DFT results

compound; space group; case; functional; remark; result; observed
TlUGeO₅; C2/c; -; r²SCAN+U; -; "density of states effective mass for electrons 5.4 m_0; effective density of states in the conduction band at 300 K 3.1e+20 per cm³; energy separation to the next conduction band of the same spin 0.07 eV; m*_DOS,h 28 m_0; VB effective density of states at 300 K 3.8e+21 per cm³; energy separation to the next valence band of the same spin 0.14 eV"; -
Sn₄SSe₂Te; P2/m; on the lattice of Pb4SSe2Te; PET-MAD-S 1.6 (machine-learned potential); without LO-TO splitting; ω_max(Γ) 131 cm⁻¹; -
BaAuIn; P-6m2; on the lattice of BaPdIn; PBEsol; -; softest optical mode frequency at q = 0 (negative if unstable) 58.48 cm⁻¹; -
WMoSe₂S₂; P6̄m2; selenium vacancy (V_Se); HSE06; -; "acceptor level (-1/0) above E_v 1.25 eV; acceptor level (-1/0) below E_c 0.01 eV"; -
Ca₂SnSbO₆; P2₁/m; -; r2SCAN; -; "⟨V_Bader⟩(Ca) 11.8 Å^3; ⟨V_Bader⟩(Sn) 10.2 Å^3; ⟨V_Bader⟩(Sb) 11.4 Å^3; ⟨V_Bader⟩(O) 13.9 Å^3"; -
zinc manganese chromium selenide Zn₃MnCr₈Se₁₆; R3m; -; r2SCAN; -; "logarithmic derivative of the magnetic moment with respect to volume 0.40; bulk modulus 77.5 GPa"; -
Mg5Au4; P63/mcm; -; r2SCAN; -; volume 18 Å³/atom; -
monoclinic palladium diselenide; -; -; r2SCAN; may be too low, without LO-TO splitting; maximum phonon wavenumber 249 cm⁻¹; -
MgSe; R3m; (10-14) surface, ending in Se over Mg and, on the other side, ending in Mg over Se; r²SCAN+rVV10; -; "averaged surface energy E_surf 0.72 J m⁻²; energy of filled surface states above the top of the valence band 0.52 eV; mean tensile surface stress averaged over in-plane directions 0.1 N/m"; -
Cs(NO₃)₂; C2/c; (111̄)-oriented surface; r2SCAN; -; work function φ 7.4 eV; -
sodium lead neptunium oxide NaPb₂NpO₆; P2₁/c; -; r2SCAN; -; "electron effective mass m* along a direction tilted 24° from the reciprocal axis a* 20 m_0; electron effective mass along the b axis 42 m_0"; -
manganese gallium chromium selenide Mn₂GaCr₃Se₈; R3̄m; -; r2SCAN; -; "Mn 3d electron count per atom (filled states) 5.3; DOS-weighted average of E − E_VBM over occupied Mn 3d states -3.18 eV; Ga 4s electron count per atom (filled states) 1.1; DOS-weighted average of E − E_VBM over occupied Ga 4s states -7.04 eV; Ga 4p electron count per atom (filled states) 1.7; Cr 3d electron count per atom (filled states) 4.7"; -
intermetallic Ho₂Co₃Ga₉; Cmcm; -; r2SCAN; -; volume 15 Å³/atom; -
Cu₂MgSiS₄; Pmn2₁; magnesium vacancy (V_Mg), in the growth that favours it most; r²SCAN with HSE06 band edges; further charges may be stable; defect formation energy with E_F halfway between the VBM and CBM 0.34 eV; -
barium scandium sulfide Ba₃Sc₂S₆; I4/mmm; -; r²SCAN+rVV10; -; "maximum phonon wavenumber 426 cm⁻¹; highest LO phonon frequency at Γ 426 cm⁻¹; phonon band center 177 cm⁻¹; Debye temperature from the mean lattice vibrational frequency 339 K; largest gap in the phonon spectrum 0 cm⁻¹; ZPE 32.9 meV atom⁻¹"; -
silicon (Si); -; tellurium–germanium complex (Te_Si–Ge_Si); r2SCAN; -; "binding energy for Ge_Si× + Te_Si•• -> (Ge_Si–Te_Si)•• (energy cost of separating the pair) 0.06 eV; binding energy for Ge_Si× + Te_Si• -> (Ge_Si–Te_Si)• (energy cost of separating the pair) 0.04 eV; binding energy for Ge_Si× + Te_Si× -> (Ge_Si–Te_Si)× (energy cost of separating the pair) 0.04 eV"; -
intermetallic TaAl₂₈; I4̄3m; -; r2SCAN; -; formation energy 0.0 eV/atom; -
Ni2FeAl; Fm-3m; -; r2SCAN; -; "absorptive part of the interband relative permittivity at 0.5 eV 20; absorptive part of the interband relative permittivity at 0.75 eV 11; absorptive part of the interband relative permittivity at 1 eV 7.4; absorptive part of the interband relative permittivity at 1.25 eV 5.6; absorptive part of the interband relative permittivity at 1.5 eV 8.2; absorptive part of the interband relative permittivity at 2 eV 19"; -
L12 CrNi₃; -; +1% uniaxial strain along [001]; r2SCAN; -; volume 11 Å³/atom; -
Fe₂BC; Amm2; -; PBEsol; -; "mean density of states in a window of roughly ±0.2 eV centred on E_F 0.830 states/eV per atom; avg. Fermi velocity v_F 2.324 10⁵ m/s; spin polarisation near the Fermi level -42.69 %; Hill shear modulus 119.4 GPa; VRH Young's modulus 318.0 GPa; largest on-site spin moment 1.176 Bohr magnetons"; -
LiSrAlF6; P-31c; -; r²SCAN+D3; -; formation energy -3.9 eV/atom; -
CsRb2LaI6; R3; -; PET-MAD-S 1.6+D3(BJ) (machine-learned potential); -; softest optical mode frequency at q = 0 (negative if unstable) 24.39 cm⁻¹; -
yttrium hexaboride (YB₆); Pm3̄m; -; LDA; -; volume 9 Å³/atom; -
KNN (KNaNb₂O₆); Pm; -1.5% biaxial strain in the (001) plane; r2SCAN; -; "softest optical mode frequency at q = 0 (negative if unstable) 94.78 cm⁻¹; average high-frequency dielectric constant 4.739; directionally averaged long-wavelength refractive index 2.177"; "Na0.5K0.5NbO3 (alloy, Amm2): refractive index = 2.247 (film, at 670 nm, in the basal plane, 298 K, waveguide refractometry); unstrained KNaNb2O6 (alloy, Amm2): electronic permittivity = 4.8 (99% dense, 295 K, oscillator fit to infrared reflectivity and THz spectra)"